PET-MAD-S 1.6 (machine-learned potential) predicts that KAuTe [P63/mmc] has an average volume per atom of 31.3 Å³/atom. When it is measured, the volume is 30.36 Å³/atom (diffraction).

r2SCAN + SOC predicts that electrons in Ca2NbN3 [C2/c] has a thermopower at 600 K for a doping level of 1e+18 cm⁻³ of -582 μV K⁻¹, a thermopower at 600 K for a doping level of 1e+19 cm⁻³ of -384 μV K⁻¹, a thermopower at 600 K for a doping level of 1e+20 cm⁻³ of -197 μV K⁻¹ and a thermopower at 600 K for a doping level of 1e+21 cm⁻³ of -66 μV K⁻¹.

HSE06 predicts that Cu2ZnSiS2Se2 [C2] has a heat of formation of -0.62 eV/atom.

r2SCAN predicts that Sr2CaCu [P4mm] (on the lattice of Sr2CaAu) has a room-temperature resistivity of 22.1 micro-ohm cm.

r2SCAN+rVV10 predicts that C8H6CuN3 [No. 14] has an average Cu Bader charge of 0.70 e, an average C Bader charge of 0.35 e, an average N Bader charge of -1.31 e and an average H Bader charge of 0.07 e.

r2SCAN + SOC gives Cs3 F8 Mg1 Rb3 [No. 166] a valence-band spin splitting Δv of 0.00 meV, a valence-band spin-splitting coefficient α of 0.00 eV Å, a conduction band spin-splitting energy of 0.00 meV and a coefficient α of the linear-in-k spin splitting in the conduction band of 0.00 eV Å.

r2SCAN+rVV10 predicts that a substitutional arsenic impurity at the sulfur site (AsS) (site 4 of 8) in S8 Sn3 Zr1 [No. 156] (1 of 24 replaced) has a calculated largest eigenvalue gap in the neighborhood of the Fermi level of 0.658 eV and a calculated energy of the lowest unoccupied state relative to the highest occupied state of 0.000 eV.

r2SCAN+rVV10 predicts that Ga2TeSeS [Cc] has an averaged Ga self-IFC of 156 N/m, an averaged Te self-IFC of 128 N/m, an averaged Se self-IFC of 127 N/m and an averaged S self-IFC of 138 N/m.

r2SCAN+rVV10 gives AlInP2 (100) [zincblende (110)] on a Ba4As2O (001) substrate a work of separation (WoS) of 0.86 J/m^2, a shortest interatomic distance across the interface of 2.56 Å and an interface dipole of 1.95 eV.

r2SCAN predicts that BaLa2Pd9 [R-3m] has a single-crystal elastic constant C11 of 169 GPa, a single-crystal elastic constant C12 of 98.7 GPa, a single-crystal elastic constant C13 of 78.4 GPa, a single-crystal elastic constant C33 of 174 GPa, a single-crystal elastic constant C44 of 26.3 GPa and a single-crystal elastic constant C14 of 13.7 GPa.

r2SCAN+rVV10 predicts that Au1 Rh1 Sr6 [No. 12] has a heat of formation of -0.29 eV/atom.

r2SCAN predicts that Sr3Tm2Si5 [P21/m] has a decomposition energy ΔEd (compound minus competing phases) of 77 meV/atom and an electronic DOS g(EF) of 0.46 per eV per atom.

r2SCAN+U predicts that Cl8 Cu2 Li1 U1 [No. 2] has a formation energy relative to the convex hull of 34 meV/atom and a density ρ of 3.62 g/cm³.

r2SCAN predicts that Ba2 H3 N1 O6 [No. 189] has a formation energy relative to the convex hull of 0.0 meV/atom, a crystal binding energy relative to isolated atoms of 4.41 eV/atom and a density ρ of 4.05 g/cm³.

r2SCAN predicts that Au2 Cu1 Zn6 [No. 71] has an average Cu Bader charge of -0.28 e, an average Au Bader charge of -0.80 e and an average Zn Bader charge of 0.31 e.

r2SCAN predicts that C1 Ir1 V2 [No. 160] has a partial DOS of V 3d states at EF per eV and V atom of 0.56, a partial DOS of Ir 5d states at EF per eV and Ir atom of 0.40 and a partial DOS of C 2p states at EF per eV and C atom of 0.050.

HSEsol gives As1 At3 P2 Sr6 [No. 12] (C2/m-type order, 33% pairs of dissimilar atoms) (remark: doubtful: it includes the strain energy of another functional's geometry) a ΔE relative to the C2/m ordered structure (67% unlike pairs) of 0.345 meV/atom.

r2SCAN gives PdSb on InAs(001) an interfacial energy of 0.67 J/m^2.

r2SCAN gives Ge2ON2 [Cc] a density ρ of 4.65 g/cm³, a decomposition energy ΔEd (compound minus competing phases) of 281 meV/atom and a crystal binding energy relative to isolated atoms of 4.41 eV/atom.

r2SCAN gives As1 F5 Fr2 O1 [No. 107] a B0 of 18 GPa.

r2SCAN + SOC gives holes in Al2 Se5 [No. 12] a maximum S²σ/τ at 300 K for abs(S) ≥ 100 μV/K of 6.9 ×10¹⁰ W/(m K² s).

r2SCAN+U predicts that Ca2CoIrO6 [P-1] has a formation energy relative to the convex hull of 33 meV/atom, a density ρ of 6.14 g/cm³ and a heat of formation with spin-orbit effects included of -2.024 eV/atom.

AM05 gives ordered NaBr0.5Cl0.5 [No. 65] a lowest optical-branch frequency at the BZ center (negative for an imaginary mode) of 20.94 cm^-1, a relative permittivity εr (electronic contribution, averaged over directions) of 2.110 and a long-wavelength refractive index n∞ averaged over polarisation directions of 1.453.

HSE12 predicts that RbScGeCl6 [P312] has a calculated bandgap energy of 4.82 eV.